Simulation summary

Q: What does BEEF-vdW give for Cs2Ta3TcO12 (R3m, No. 160)?
A: The volume per atom is 16.6 Å3/atom.

Q: What does r2SCAN+rVV10 give for RaZrF6 (R-3, No. 148)?
A: The volume per atom is 15.2 Å3/atom.

Q: What does HSE06 hybrid DFT give for gamma-potassium nitrate?
A: The volume per atom is 16.2 Å3/atom.
Experimentally, it has a volume of 15.53 Å³/atom (298 K, diffraction).

Q: What does PET-OMat-S (machine-learned potential) give for AgGaSTe (P3m1, No. 156)?
A: The volume per atom is 22.0 Å3/atom.

Q: What does r2SCAN meta-GGA give for VRe3Ni2 (Pm, No. 6) (no spin)?
A: The volume per atom is 13.1 Å3/atom.

Task: estimate the r2SCAN meta-GGA result for NbBeSi (P-62m, No. 189).
Answer: volume per atom 13.2 Å3/atom

Q: What does DFT (PBEsol) give for L10 AuCu (at 6 GPa)?
A: The volume per atom is 13.8 Å3/atom.
Experiment gives AuCu (P4/mmm) at ambient pressure a volume of 14.39 Å³/atom (diffraction).

Task: estimate the DFT (PBE) result for Li2BeH4 (lithium tetrahydroberyllate) (I-42d, No. 122).
Answer: volume per atom 8.7 Å3/atom
Measurements on Li2BeH4 (P21/c) find a volume of 8.76 Å³/atom (293 K, diffraction).

Q: What does r2SCAN meta-GGA give for Zr3Tc3Si2B (P-62m, No. 189)?
A: The volume per atom is 15.2 Å3/atom.

Q: What does r2SCAN meta-GGA give for Ba2AgBi (Fm-3m, No. 225)?
A: The volume per atom is 37.3 Å3/atom.

Task: estimate the r2SCAN meta-GGA result for NaSbN2 (R-3m).
Answer: volume per atom 12.4 Å3/atom

Task: estimate the HSE06 hybrid DFT result for ZnAlAsSe (Pmm2).
Answer: volume per atom 23.1 Å3/atom